YMgPtAu (F-43m) by r2SCAN => energy above the ground-state hull 56 meV atom⁻¹, cohesive energy per atom 4.66 eV/atom, DOS(E_F) 0.52 per eV per atom, γ_band 4.88 mJ/(mol K²), mass per unit volume 10.7 g/cc, formation energy with SOC -0.913 eV/atom
Na2PdO3 (C2/m) by r2SCAN => phonon entropy at 50 K 4.2 J/(mol K), phonon entropy at 100 K 21.0 J/(mol K), phonon entropy at 200 K 67.8 J/(mol K), phonon entropy at 298 K 109.8 J/(mol K), phonon entropy at 600 K 201.6 J/(mol K), phonon entropy at 1000 K 274.8 J/(mol K)
LaScS3 (Pnma) by r2SCAN => heat capacity at 50 K and constant volume 29.0 J/(mol K), heat capacity at 100 K and constant volume 68.5 J/(mol K), heat capacity at 200 K and constant volume 104.0 J/(mol K), heat capacity at 298 K and constant volume 114.5 J/(mol K), heat capacity at 600 K and constant volume 122.0 J/(mol K), heat capacity at 1000 K and constant volume 123.5 J/(mol K)
ScTaIr2 (Pm) by r2SCAN => energy above the ground-state hull 85 meV atom⁻¹, cohesive energy per atom 7.36 eV/atom, DOS(E_F) 0.49 per eV per atom, γ_band 4.60 mJ/(mol K²), mass per unit volume 15.41 g/cc, formation energy with SOC -0.799 eV/atom
Mg2SrO3 (P-3m1) by r2SCAN => absolute entropy at 298.15 K 114.96 J/(mol K)
Mn3P (I-4), +1.6% uniaxial strain along [001], other dimensions held by PBEsol+DMFT => γ_el 27.908 mJ/(mol K²) [expt.: unstrained Mn3P (I-4): Sommerfeld coefficient 104 mJ/(mol K²)]
Au4Al with 3 of 16 Au atoms replaced by Pt and 1 of 4 Al atoms by Sn by r2SCAN (remark: it fails the test of stability) => reaction volume change ΔV/V_0 (elements → compound) -2.60 %, enthalpy of formation -0.267 eV/atom, energy with respect to the most stable combination of other phases 0.085 eV/atom
Y3Mg3RhIr2 (P-62m) by r2SCAN => energy above the ground-state hull 3 meV atom⁻¹, cohesive energy per atom 4.83 eV/atom, DOS(E_F) 0.49 per eV per atom, γ_band 10.35 mJ/(mol K²), mass per unit volume 7.46 g/cc, formation energy with SOC -0.678 eV/atom
TiPtZn (Cmcm) by PBEsol+DMFT => γ_el 4.122 mJ/(mol K²)
Rb2AgCdBr5 (Cmc21) by r²SCAN+rVV10 => heat capacity at 50 K and constant volume 137.7 J/(mol K), heat capacity at 100 K and constant volume 193.5 J/(mol K), heat capacity at 200 K and constant volume 216.0 J/(mol K), heat capacity at 298 K and constant volume 220.5 J/(mol K), heat capacity at 600 K and constant volume 223.2 J/(mol K), heat capacity at 1000 K and constant volume 224.1 J/(mol K)
CdInPS (R3m) by PBEsol => frequency of the lowest Γ-point optical mode (negative values denote imaginary frequencies) 45.69 1/cm, linear CTE α_avg (300 K) 5.042 ppm/°C, heat-capacity-weighted average of the mode Grüneisen parameters at 300 K 0.637, isobaric heat capacity at 300 K 91.80 J/(mol K), absolute entropy at 298.15 K 136.16 J/(mol K)
YNiAl5 (P4/mmm) by PBEsol+DMFT => γ_el 4.809 mJ/(mol K²)
Hf2MoSiC4 (P3m1), +2.25% strain along [1-100], no Poisson relaxation by PBEsol+DMFT => γ_el 5.856 mJ/(mol K²)
CaPdCd (Pnma) by r2SCAN => energy above the ground-state hull 0.0 meV atom⁻¹, cohesive energy per atom 3.05 eV/atom, DOS(E_F) 0.40 per eV per atom, γ_band 2.85 mJ/(mol K²), mass per unit volume 6.42 g/cc
PdCu5Au2 (I4/mmm) by r2SCAN => energy above the ground-state hull 10 meV atom⁻¹, cohesive energy per atom 3.88 eV/atom, DOS(E_F) 0.26 per eV per atom, γ_band 4.96 mJ/(mol K²), mass per unit volume 12.61 g/cc, formation energy with SOC -0.093 eV/atom
TiTa4W5 (P4/mmm) by PBEsol+DMFT => γ_el 22.07 mJ/(mol K²)
TiIr2Zn (Fm-3m), element: Zn by r²SCAN, harmonic => first phonon band gap edge ratio from r2SCAN (upper/lower, 1 when there is no gap) 1.1, zero-point energy (r2SCAN) 33.7 meV atom⁻¹, entropy of lattice vibrations at 298 K at the r2SCAN level 125.2 J/(mol K), zinc phonon band centre ω_av (r2SCAN) 194 1/cm, r²SCAN average force constant of zinc 154 N/m, RMS displacement of Zn along one axis at 0 K (r2SCAN) 0.0382 Å
WO(P2O7) (C2/m) by r²SCAN+rVV10 => heat capacity at 50 K and constant volume 26 J/(mol K), heat capacity at 100 K and constant volume 70 J/(mol K), heat capacity at 200 K and constant volume 134 J/(mol K), heat capacity at 298 K and constant volume 174 J/(mol K), heat capacity at 600 K and constant volume 233 J/(mol K), heat capacity at 1000 K and constant volume 257 J/(mol K)
Sc4RuAl3 (P4/mmm) by r2SCAN => energy above the ground-state hull 2 meV atom⁻¹, cohesive energy per atom 4.71 eV/atom, DOS(E_F) 0.33 per eV per atom, γ_band 6.24 mJ/(mol K²), mass per unit volume 4.06 g/cc
Zr2Mn3Ge (C2/m) by r2SCAN => energy above the ground-state hull 98 meV atom⁻¹, cohesive energy per atom 4.50 eV/atom, DOS(E_F) 0.74 per eV per atom, γ_band 10.50 mJ/(mol K²), mass per unit volume 7.04 g/cc
CaMg6NiO8 (P4/mmm) by r²SCAN+U => heat capacity at 50 K and constant volume 13 J/(mol K), heat capacity at 100 K and constant volume 90 J/(mol K), heat capacity at 200 K and constant volume 237 J/(mol K), heat capacity at 298 K and constant volume 307 J/(mol K), heat capacity at 600 K and constant volume 373 J/(mol K), heat capacity at 1000 K and constant volume 389 J/(mol K)
Ba3HgTe3 (P4/nmm) by r²SCAN+rVV10, harmonic => first phonon band gap edge ratio from r2SCAN (upper/lower, 1 when there is no gap) 1, zero-point energy (r2SCAN) 13.8 meV atom⁻¹, entropy of lattice vibrations at 298 K at the r2SCAN level 372.4 J/(mol K)
Cu3Au-type Pd3Sn by PBEsol (remark: doubtful: differences from other cells or methods may come from unequal k-meshes, smearings or other settings) => linear CTE α_avg (300 K) 12.02 ppm/°C, heat-capacity-weighted average of the mode Grüneisen parameters at 300 K 2.547, isobaric heat capacity at 300 K 98.76 J/(mol K), absolute entropy at 298.15 K 151.16 J/(mol K) [expt.: linear thermal expansion coefficient 12.8 10⁻⁶/K (293 K)]
Cu2InCrO4 (P-3m1) by r²SCAN+U => phonon entropy at 50 K 16.8 J/(mol K), phonon entropy at 100 K 50.4 J/(mol K), phonon entropy at 200 K 116.8 J/(mol K), phonon entropy at 298 K 172.8 J/(mol K), phonon entropy at 600 K 293.6 J/(mol K), phonon entropy at 1000 K 391.2 J/(mol K)
L12 CrPt3 (Pm-3m) by r2SCAN => heat capacity at 50 K and constant volume 35.6 J/(mol K), heat capacity at 100 K and constant volume 71.2 J/(mol K), heat capacity at 200 K and constant volume 90.8 J/(mol K), heat capacity at 298 K and constant volume 95.6 J/(mol K), heat capacity at 600 K and constant volume 98.8 J/(mol K), heat capacity at 1000 K and constant volume 99.2 J/(mol K)
Mg4NiPtIn2 (P-6m2) by r2SCAN => energy above the ground-state hull 27 meV atom⁻¹, cohesive energy per atom 3.13 eV/atom, DOS(E_F) 0.35 per eV per atom, γ_band 6.64 mJ/(mol K²), mass per unit volume 6.33 g/cc, formation energy with SOC -0.382 eV/atom
AuAl2 with 1 of 7 Au atoms replaced by Pd and 7 of 14 Al atoms by Bi by r2SCAN (remark: it fails the test of stability) => reaction volume change ΔV/V_0 (elements → compound) 2.18 %, enthalpy of formation -0.1989 eV/atom, energy with respect to the most stable combination of other phases 0.1213 eV/atom
SrZnAsO (P-3m1) by r2SCAN => phonon entropy at 50 K 10.8 J/(mol K), phonon entropy at 100 K 38.0 J/(mol K), phonon entropy at 200 K 86.0 J/(mol K), phonon entropy at 298 K 120.8 J/(mol K), phonon entropy at 600 K 187.2 J/(mol K), phonon entropy at 1000 K 237.2 J/(mol K)
ZrNbP (Pnma) by r2SCAN => phonon entropy at 50 K 3.0 J/(mol K), phonon entropy at 100 K 17.7 J/(mol K), phonon entropy at 200 K 50.7 J/(mol K), phonon entropy at 298 K 75.9 J/(mol K), phonon entropy at 600 K 125.4 J/(mol K), phonon entropy at 1000 K 162.9 J/(mol K)
BaSrSn6 (R-3m) by r2SCAN => energy above the ground-state hull 69 meV atom⁻¹, cohesive energy per atom 3.34 eV/atom, DOS(E_F) 0.46 per eV per atom, γ_band 8.72 mJ/(mol K²), mass per unit volume 6.32 g/cc, formation energy with SOC -0.420 eV/atom
Ti2MnIr2CoAl2 (P-4m2) by PBEsol+DMFT => γ_el 6.144 mJ/(mol K²)
MnFe3Pt2Al6 (I4mm) by PBEsol+DMFT => γ_el 64.21 mJ/(mol K²)